Calculated properties

## ordered Mg0.5Zn0.5S0.75Te0.25 (R3m)
r2SCAN meta-GGA results
lowest optical phonon frequency at Γ (imaginary shown as negative): 34.55 1/cm

## ordered Sc0.375In0.375Al0.25N (P2/m), -2% axial strain in the [010] direction
r2SCAN meta-GGA results
lowest optical phonon frequency at Γ (imaginary shown as negative): 88.38 1/cm
average high-frequency dielectric constant: 7.505
long-wavelength index of refraction (isotropic average): 2.740

## Ga4In2AuAgLa2 (C2), +1.6% equibiaxial strain in (001)
DFT (PBEsol) results
lowest optical phonon frequency at Γ (imaginary shown as negative): 43.65 1/cm

## SnPt2Y2 (Immm)
r2SCAN meta-GGA results
lowest optical phonon frequency at Γ (imaginary shown as negative): 73.29 1/cm
λ: 0.432
electronic mean free path at T = 300 K: 5.362 nm

## ordered Ga0.4Al0.6P0.8As0.2 (Imm2)
DFT-LDA results
lowest optical phonon frequency at Γ (imaginary shown as negative): 74.22 1/cm

## GaZnCa (P63/mmc), 0.5 GPa
DFT (PBEsol) results
lowest optical phonon frequency at Γ (imaginary shown as negative): 38.08 1/cm

## KAuF4 (potassium tetrafluoroaurate) (I4/mcm)
r2SCAN meta-GGA results
lowest optical phonon frequency at Γ (imaginary shown as negative): 54.69 1/cm

## AlLiTe2O8 (C2/m)
SevenNet-0+D3(BJ) (machine-learned potential) results
lowest optical phonon frequency at Γ (imaginary shown as negative): 95.36 1/cm

## V4SiTe8 (F-43m)
SevenNet-l3i5 (machine-learned potential) results
lowest optical phonon frequency at Γ (imaginary shown as negative): 51.94 1/cm

## Au3Zn (Pm-3m)
DFT (PBEsol) results
lowest optical phonon frequency at Γ (imaginary shown as negative): 69.42 1/cm
λ: 0.640
electronic mean free path at T = 300 K: 6.442 nm

## Cu2KSbSe4 (I-42m)
DFT (PBEsol) results
lowest optical phonon frequency at Γ (imaginary shown as negative): -25.23 1/cm

## C8H2Br4O4 (C2/m)
rVV10 results
lowest optical phonon frequency at Γ (imaginary shown as negative): 45.08 1/cm

## ordered Cs0.5Rb0.5HSe (Pm)
MACE-MPA-0 (machine-learned potential) results
remark: doubtful: it relaxed to a cell whose proportions differ from the given one's by over 8%
lowest optical phonon frequency at Γ (imaginary shown as negative): 22.81 1/cm

## C10H6Tl2F4N4 (C2/m), 3 GPa
r2SCAN+D3(BJ) results
lowest optical phonon frequency at Γ (imaginary shown as negative): 15.80 1/cm

## Zn4PtIr2 (Cmmm)
DFT (PBEsol) results
lowest optical phonon frequency at Γ (imaginary shown as negative): 66.81 1/cm
λ: 0.297
electronic mean free path at T = 300 K: 11.47 nm

## Ta3W2Ru (P4/mmm)
HSE06 hybrid DFT results
lowest optical phonon frequency at Γ (imaginary shown as negative): 78.39 1/cm

## ordered BiTe0.5S0.5 (R3m)
PET-OMat-S (machine-learned potential) results
lowest optical phonon frequency at Γ (imaginary shown as negative): -31.15 1/cm

## CdPb3SeTe3 (Amm2)
DFT (PBEsol) results
lowest optical phonon frequency at Γ (imaginary shown as negative): 28.31 1/cm

## AuTa (Pmmn)
MACE-MPA-0 (machine-learned potential) results
remark: doubtful: it relaxed to a cell whose proportions differ from the given one's by over 8%
lowest optical phonon frequency at Γ (imaginary shown as negative): 67.53 1/cm

## GaYN2 (P2/m), lattice fixed to that of ScGaN2
r2SCAN meta-GGA results
lowest optical phonon frequency at Γ (imaginary shown as negative): -212.1 1/cm
average high-frequency dielectric constant: 7.948
long-wavelength index of refraction (isotropic average): 2.819

## Ni3Cr5 (Cmmm)
MACE-MPA-0 (machine-learned potential) results
lowest optical phonon frequency at Γ (imaginary shown as negative): 96.94 1/cm

## AlBaGeF (P4/nmm)
SevenNet-0 (machine-learned potential) results
lowest optical phonon frequency at Γ (imaginary shown as negative): 53.32 1/cm

## Mo4Ta (I4/m), +3.6% biaxial strain in (001), no Poisson relaxation
DFT (PBEsol) results
lowest optical phonon frequency at Γ (imaginary shown as negative): 137.1 1/cm

## ZnY6GeN8 (P-42m)
PET-OMAD-S (machine-learned potential) results
lowest optical phonon frequency at Γ (imaginary shown as negative): 74.82 1/cm
directionally averaged lattice thermal conductivity κL at 300 K: 4.908 W m⁻¹ K⁻¹
lattice thermal conductivity perpendicular to the c axis at 300 K: 5.464 W m⁻¹ K⁻¹
lattice contribution to the c-axis thermal conductivity at 300 K: 3.796 W m⁻¹ K⁻¹
mean κ_lat of the monoisotopic crystal at T = 300 K: 4.927 W m⁻¹ K⁻¹

## VFeRhPt (Pmmm), -0.5% uniaxial strain along [001]
DFT (PBEsol) results
remark: doubtful
lowest optical phonon frequency at Γ (imaginary shown as negative): 103.2 1/cm

## Rh5Mg (P-62m), +2% equibiaxial strain in (0001)
MACE-MPA-0 (machine-learned potential) results
lowest optical phonon frequency at Γ (imaginary shown as negative): 89.33 1/cm

## Co4HfNbSi4 (Cmmm)
HSE06 hybrid DFT results
lowest optical phonon frequency at Γ (imaginary shown as negative): 124.2 1/cm

## wakefieldite (yttrium orthovanadate)
r2SCAN meta-GGA results
lowest optical phonon frequency at Γ (imaginary shown as negative): 92.48 1/cm
directionally averaged lattice thermal conductivity κL at 300 K: 9.415 W m⁻¹ K⁻¹
lattice thermal conductivity perpendicular to the c axis at 300 K: 8.257 W m⁻¹ K⁻¹
lattice contribution to the c-axis thermal conductivity at 300 K: 11.73 W m⁻¹ K⁻¹
mean κ_lat of the monoisotopic crystal at T = 300 K: 9.425 W m⁻¹ K⁻¹
experiment: thermal conductivity = 9.5 W/(m K) (single crystal, along c, undoped, approximate literature average), thermal conductivity = 8.9 W/(m K) (in the basal plane, 295 K, quasi-one-dimensional flash method)

## GaY4As5 (Imm2)
PET-OMat-S (machine-learned potential) results
lowest optical phonon frequency at Γ (imaginary shown as negative): 29.27 1/cm

## AgTaF6 (silver hexafluorotantalate) (P42/mcm)
r2SCAN meta-GGA results
lowest optical phonon frequency at Γ (imaginary shown as negative): -32.75 1/cm
average high-frequency dielectric constant: 2.471
long-wavelength index of refraction (isotropic average): 1.572
Δn (ne − no): -0.006

## Mg3BeSeTeS2 (Cm), -1.6% axial strain in the [010] direction
r2SCAN meta-GGA results
lowest optical phonon frequency at Γ (imaginary shown as negative): 65.45 1/cm
average high-frequency dielectric constant: 4.583
long-wavelength index of refraction (isotropic average): 2.141

## SnPbIn2Rb2 (P4mm), strained +3.6% in shear between [001] and [110]
r2SCAN meta-GGA results
lowest optical phonon frequency at Γ (imaginary shown as negative): 28.55 1/cm